LaCuOTe (space group P4/nmm) was studied in r2SCAN+rVV10, where its atomic volume equals 20.1 Å3/atom.
Within r2SCAN+SOC, ScMo5 (space group C2/m) (-1.5% biaxial strain in the (001) plane) is found to have an atomic volume of 15.9 Å3/atom.
Within rVV10, TiMo3S4Te4 (space group P3m1) (+0.5% uniaxial strain along [11-20]) is found to have an atomic volume of 22.7 Å3/atom.
Within r2SCAN+rVV10, Rb2PbBi2 (space group C2/m) is found to have an atomic volume of 40.5 Å3/atom.
Within DFT (r2SCAN), Sb3Al2P4As (space group R3m) is found to have an atomic volume of 28.6 Å3/atom.
Within DFT (r2SCAN), PdPt2Te2 (space group P-1) is found to have an atomic volume of 20.1 Å3/atom.
Within PET-OMAD-S (machine-learned potential), SrMg2As2 (space group P-3m1) is found to have an atomic volume of 24.5 Å3/atom.
BiCu2O2(AsO4) (space group Pnma) was studied in DFT (r2SCAN), where its atomic volume equals 12.4 Å3/atom.
Within DFT-PBEsol, HfTi36Si17N18 (space group P-6m2) is found to have an atomic volume of 12.1 Å3/atom.
Within DFT (r2SCAN), Sn3Se4 (space group C2/m) is found to have an atomic volume of 28.0 Å3/atom.
Within DFT (r2SCAN), LiF (space group Fm-3m) is found to have an atomic volume of 7.9 Å3/atom. In experiments on it, the volume is 8.17 Å³/atom (diffraction).
Within MACE-MPA-0 (machine-learned potential), Ni7CuIn4 (space group P-6m2) is found to have an atomic volume of 14.3 Å3/atom.
Within DFT-PBEsol, LaPt (space group Fm-3m) is found to have an atomic volume of 26.0 Å3/atom.
Within hybrid DFT (HSE06), TaCrIr10 (space group C2/m) is found to have an atomic volume of 14.2 Å3/atom.
Fe2Au (space group P4/nmm) was studied in DFT (r2SCAN), where its atomic volume equals 13.9 Å3/atom.
Within MACE-MPA-0 (machine-learned potential), CuAl2-type Ta2Ni (space group I4/mcm) is found to have an atomic volume of 15.7 Å3/atom. When it is measured, the volume is 15.55 Å³/atom (diffraction).
ZrTa2Co9 (space group R-3m) was studied in DFT (r2SCAN), where its atomic volume equals 12.8 Å3/atom.
Within MACE-MPA-0 (machine-learned potential), Sr3ZnGa3Si2 (space group P-62m) is found to have an atomic volume of 23.2 Å3/atom.
Within hybrid DFT (HSE06), MnCoPd2Ni2 (space group P2/m) (+0.75% uniaxial strain along [010]) (remark: doubtful) is found to have an atomic volume of 13.7 Å3/atom.
Within DFT (r2SCAN), ilmenite-type ZnSiO3 (+3.6% uniaxial strain along [0001]) is found to have an atomic volume of 9.2 Å3/atom. As measured, unstrained ZnSiO3 (C2/c) has a volume of 11.05 Å³/atom (diffraction).
Within DFT-PBEsol, TaZrAl4 (space group F-43m) is found to have an atomic volume of 16.4 Å3/atom.
Be6GeSi4O12 (space group I-43m) was studied in DFT (r2SCAN), where its atomic volume equals 9.9 Å3/atom.
Within DFT (r2SCAN), ScCoSb (space group P-62m) is found to have an atomic volume of 17.9 Å3/atom.
Within DFT (r2SCAN), CuCdGe2As4 (space group I-4) (+1.2% biaxial strain in the (001) plane) is found to have an atomic volume of 23.4 Å3/atom.